Calculated properties

According to DFT (r2SCAN), CsSrCuF6 [Imma] has an E(VB) − E(VB−1) in the spin channel of the valence-band maximum of 0.36 eV.

According to r²SCAN + SOC, ordered V2Ga0.5Al0.5 [P4/mmm] has a magnetocrystalline anisotropy constant of 0.12 MJ/m³ and an E_MCA of 0.016 meV per magnetic atom.

According to PET-OMAD-S (machine-learned potential), BaMg2N2 [P-3m1] has a lowest zone-centre optic mode frequency (negative when imaginary) of 91.93 cm^-1.

At the r²SCAN+rVV10 level, Ba6BiSb2At3 [C2/m] shows a convex hull distance ΔE_hull of 0.0 meV atom⁻¹, a ρ of 5.63 g/cm3 and a formation energy with SOC of -1.490 eV/atom.

At the DFT (r2SCAN) level, Rb2Nb3O5Cl7 [C2/c] shows a 11 component of the elastic stiffness tensor in Voigt notation of 36.9 GPa, a 12 component of the elastic stiffness tensor in Voigt notation of 14.9 GPa, a 13 component of the elastic stiffness tensor in Voigt notation of 14.8 GPa, a 22 component of the elastic stiffness tensor in Voigt notation of 105 GPa, a 23 component of the elastic stiffness tensor in Voigt notation of 40.6 GPa and a 33 component of the elastic stiffness tensor in Voigt notation of 71.5 GPa.

At the DFT (PBEsol) level, Cs2KMoBr3F3 [Fmm2] shows an average volume per atom of 28 Å^3/atom.

According to DFT (r2SCAN), SrTe [P6_3/mmc] (at 6 GPa) (remark: without LO-TO splitting) has a highest-frequency Γ mode without LO–TO splitting of 187 cm^-1.

According to DFT (r2SCAN), CuSn [P6/mmm] has a heat of formation of 0.1 eV/atom.

According to r²SCAN+U, Ba3MnSb2O9 [C2/c] has an upper limit of the phonon spectrum of 738 cm^-1, a ⟨ω_ph⟩ of 295 cm^-1, a Θ_D from the first moment of the phonon DOS of 567 K, a maximum phonon gap of 22 cm^-1, a zero-point energy (ZPE) of 55.0 meV atom⁻¹ and a c_v at 298 K of 0.358 J g⁻¹ K⁻¹.

According to r²SCAN+rVV10, C15H10BrClO3S [P-1] has a mean atoms-in-molecules (AIM) basin volume for C of 10.4 Å^3, a mean atoms-in-molecules (AIM) basin volume for H of 6.4 Å^3, a mean atoms-in-molecules (AIM) basin volume for O of 16.7 Å^3, a mean atoms-in-molecules (AIM) basin volume for S of 6.6 Å^3, a mean atoms-in-molecules (AIM) basin volume for Br of 36.5 Å^3 and a mean atoms-in-molecules (AIM) basin volume for Cl of 30.1 Å^3.

According to DFT (r2SCAN), HfZn2Ga5 [C2/m] has a 46 component of the elastic stiffness tensor in Voigt notation of -17.0 GPa.

According to r²SCAN+rVV10, MgIn2Te4 [I-4] has a heat of formation of -0.6 eV/atom.

At the r²SCAN with HSE06 band edges level, a Sr-for-Ag substitution (Sr_Ag) in Na3AgO2 [Ibam] (in the growth that favours it most) shows an energy of formation for net charge +1 with the electron chemical potential at the VBM of 1.06 eV and an energy of formation for net charge 0 with the electron chemical potential at the VBM of 3.13 eV.

According to DFT (r2SCAN), Sc2SnS [R3m] has a Sc 3d partial density of states at the Fermi level per eV per Sc atom of 0.86, a Sn 5s partial density of states at the Fermi level per eV per Sn atom of 0.018, a Sn 5p partial density of states at the Fermi level per eV per Sn atom of 0.27 and a S 3p partial density of states at the Fermi level per eV per S atom of 0.031.

According to DFT (r2SCAN), ScZr3C2 [P-3m1] has a scandium 3d occupation number per atom of 1.7, a centroid of the occupied Sc 3d PDOS (E_F = 0) of -1.72 eV, a zirconium 4d occupation number per atom of 2.9, a centroid of the occupied Zr 4d PDOS (E_F = 0) of -2.03 eV, a carbon 2p occupation number per atom of 3.3 and a centroid of the occupied C 2p PDOS (E_F = 0) of -2.98 eV.

At the r²SCAN+rVV10 level, Cs2Mg2S3 [C2/m] shows a convex hull distance ΔE_hull of 22 meV atom⁻¹, an E_coh of 3.64 eV/atom and a ρ of 3.34 g/cm3.

At the DFT (r2SCAN) level, Zr2Cu2Al [Cmmm] shows a lightness (L*) of 78, a redness (a*) of 0.00, a CIE b* of 3 and a C* value in CIELAB color space of 3.

According to hybrid DFT (HSE06), ZrVSb [I4/mmm] has a calculated band gap of 0.0 eV.

According to DFT (r2SCAN), PrAuIn [P-62m] has an imaginary part of the interband dielectric function at 0.5 eV of 18, an imaginary part of the interband dielectric function at 0.75 eV of 33, an imaginary part of the interband dielectric function at 1 eV of 39, an imaginary part of the interband dielectric function at 1.25 eV of 39, an imaginary part of the interband dielectric function at 1.5 eV of 30 and an imaginary part of the interband dielectric function at 2 eV of 24.

At the DFT (r2SCAN) level, Be2Fe on GaN(0001) shows an interfacial energy per unit area (γ_int) of 1.05 J m-2.

According to r²SCAN + SOC, Ti3Mn2Cu [P4/mmm] has a total spin magnetisation (μ₀M_spin) of 0.24 T.

At the DFT (r2SCAN) level, Ni3Ir2Cu [Fddd] shows a spontaneous magnetization of 0.42 T and a spin polarization P at the Fermi energy of -24 %.

According to r²SCAN+rVV10 with HSE06 band edges, rhombohedral AgScO2(01-12) covered by trigonal Te(10-10) has a hole barrier from the film into the substrate of 1.57 eV and an electron barrier from the substrate into the film of -1.54 eV.

At the DFT (r2SCAN) level, HfPdCuSi2 [I-4m2] shows a Hf 5d partial density of states at the Fermi level per eV per Hf atom of 0.65, a Pd 4d partial density of states at the Fermi level per eV per Pd atom of 0.14, a Cu 3d partial density of states at the Fermi level per eV per Cu atom of 0.069 and a Si 3p partial density of states at the Fermi level per eV per Si atom of 0.14.

According to DFT (r2SCAN), LiBaNpO5 [C2/c] has a hole effective mass at 3 degrees from the direction perpendicular to the bc plane of 1.2 m0, a hole effective mass along the b axis of 2.4 m0 and a hole effective mass at 3° from the c axis of 5.7 m0.

At the r²SCAN+rVV10 level, MnSnS3 [Pnma] shows a S rms displacement from equilibrium along a, ⟨u_a²⟩^(1/2), at 298 K of 0.148 Å, a b-axis RMS displacement of S at 298 K of 0.099 Å and an rms thermal displacement of S atoms parallel to c at 298 K of 0.109 Å.

According to r²SCAN with HSE06 band edges, Ge on the Cd site (Ge_Cd) in BeCdGe2P4 [I-4] (remark: further charges may be stable) has a number of unpaired spins in charge state +2 of 0.00, a number of unpaired spins in charge state +1 of 1 and a number of unpaired spins in charge state 0 of 0.00.

According to DFT (r2SCAN), a (01-12)-oriented surface of Co5Te8 [P-3m1] has a surface energy γ of 0.5 J m-2.

According to r²SCAN+rVV10, ZnBeTe2 [Pmc2_1] (at 600 K) has a Λ_median of heat-carrying phonons of 66 nm, a median phonon group velocity (heat-carrying modes) of 2.1 km/s and a median phonon scattering time for heat-carrying modes of 27 ps.

At the r²SCAN+D4 level, ErSi [Cmcm] shows an average volume per atom of 21 Å^3/atom. As measured, it has a volume of 20.49 Å³/atom (diffraction).

According to PBEsol+DMFT at 600 K with a fixed double counting, Co2Te3 [P-31c] (double counting: fixed, bands: pbesol, kelvin: 600) has a relative DMFT spectral weight of the magnetic ions at the poorer gap edge (taken as 0 for no gap or a gap set by a wide band) of 0.00 %.

At the HISS level, CoGe2 [C2/m] (+1% biaxial strain in the (001) plane) shows a density of electronic states g(E) within roughly 0.2 eV on either side of the Fermi level of 0.327 states/eV per atom.